In the lab, unstrained TaC (Fm-3m) shows a volume of 11.04 Å³/atom (diffraction). When rock-salt tantalum monocarbide (-1.6% (110) biaxial strain) is calculated with HSE03+SOC, the mean atomic volume is 10.8 Å^3/atom.